La₂BiSbTe₂ (P4̄m2, no. 115) | r²SCAN0 | computed largest energy gap near the Fermi level 0.656 eV | computed gap between the highest occupied and lowest unoccupied levels 0.656 eV
Sr₃Ga₃Ge₂TaO₁₄ (P321, no. 150) | HSE06 | computed largest energy gap near the Fermi level 5.376 eV | computed gap between the highest occupied and lowest unoccupied levels 5.376 eV
MgTa₂O₆ (P4₂/mnm, no. 136), Sn_Mg defect, 1 out of 4 | HISS | computed largest energy gap near the Fermi level 2.763 eV | computed gap between the highest occupied and lowest unoccupied levels 1.477 eV; vs experiment: MgTa2O6 (P42/mnm): optical gap = 4.28 eV (at an unstated temperature, from the absorption edge in transmission, on a single crystal)
Y2MnAsO8 (I-4m2), neutral O vacancy (next to 1 As), 36-atom cell | RS-DDH | computed largest energy gap near the Fermi level 3.315 eV | computed gap between the highest occupied and lowest unoccupied levels 3.315 eV | total magnetic moment per cell 6 μB | largest local magnetic moment (spin contribution) 1.610 μB